{"formula": "rhombohedral Na₃Tb₃ZrS₈", "sg": "No. 166", "xc": "r2SCAN", "volume [Å³ per atom]": 24}
{"formula": "orthorhombic NaLi₃Si₆", "sg": "No. 62", "xc": "r2SCAN", "volume [Å³ per atom]": 18}
{"formula": "trigonal Be₄P₂Te", "sg": "No. 156", "xc": "r²SCAN+rVV10", "volume [Å³ per atom]": 16}
{"formula": "tetragonal SrPdAuSi₂", "sg": "No. 119", "case": "[110] axis strained uniaxially by -2.4%", "xc": "PBEsol", "volume [Å³ per atom]": 19}
{"formula": "Ag3O", "sg": "P-31m", "experiment": "volume = 15.16 Å³/atom (diffraction)", "xc": "PBEsol", "volume [Å³ per atom]": 15}
{"formula": "tetragonal copper aluminum ditelluride", "sg": "No. 122", "case": "-0.8% equibiaxial strain in (001)", "xc": "PET-OMat-S (machine-learned potential)", "volume [Å³ per atom]": 28}
{"formula": "A15 V₃Au", "sg": "No. 223", "case": "[001] axis strained uniaxially by +1%", "experiment": "unstrained V3Au (Pm-3m): volume = 15.57 Å³/atom (diffraction)", "xc": "r2SCAN", "volume [Å³ per atom]": 14}
{"formula": "trigonal Mg₆MnAs₂", "sg": "No. 143", "xc": "r2SCAN", "remark": "doubtful", "volume [Å³ per atom]": 21}